Measured properties

compound, source, unit-cell volume [Å³]
"GaFe2Co (Fm-3m, Z = 4, diffraction)", measured, 191.8
"BaZrO3 (Pm-3m, 5 atoms per cell, diffraction)", measured, 73.63
"K2PtC4I2N4 (P21/c, 26 atoms per cell, diffraction)", measured, 563.7
"RbScSe2O6 (P63mc, 20 atoms per cell, 298 K, diffraction)", measured, 331.4
"LiTaO3 (ferroelectric rhombohedral R3c, R3c, hexagonal axes, Z = 6, 300 K, hexagonal setting, neutron powder diffraction)", measured, 316.9
"ZnAu (Pm-3m, Z = 1, diffraction)", measured, 30.96
"PrNi5 (CaCu5 type, P6/mmm, Z = 1)", measured, 84.61
"KMgF3 (Pm-3m, Z = 1, 293 K, powder X-ray diffraction)", measured, 63.54
"B17H17S2 (P-1, 72 atoms per cell, 150 K, diffraction)", measured, 708.2
"VAg2O3F (P21/c, 56 atoms per cell, 153 K, diffraction)", measured, 735.1
"ThSi2 (I41/amd, Z = 4)", measured, 245.8
"Sb (Pm-3m, 1 atom, diffraction)", measured, 31.55
"BaSm2PdO5 (P4/mbm, Z = 2, diffraction)", measured, 261.3
"C7H3KO9Tb (P-1, 42 atoms per cell, 293 K, diffraction)", measured, 499.9
"Sr2TiSi2O8 (P4bm, Z = 2, 293 K, diffraction)", measured, 347.8
"Rh3Mo (P63/mmc, Z = 2)", measured, 112.1
"Bi2Se3 (Bi2Te3 type, R-3m, hexagonal axes, Z = 3)", measured, 427.3
"AlTl2F5 (Cmcm, 32 atoms per cell, diffraction)", measured, 618.4
"SrO2 (I4/mmm, 6 atoms per cell, diffraction)", measured, 82.55
"GdTl3 (AuCu3 type, Pm-3m, Z = 1, X-ray diffraction)", measured, 103.6
"Ba2V4Te3O18 (C2/c, Z = 4, 293 K, diffraction)", measured, 1630
"Pu (δ, fcc A1, Fm-3m, 4 atoms per cell, 623 K)", measured, 99.64
"NiH14SO11 (P212121, 108 atoms per cell, diffraction)", measured, 956
"K3Bi(AsSe2)6 (P-3, Z = 1, single crystal)", measured, 629.7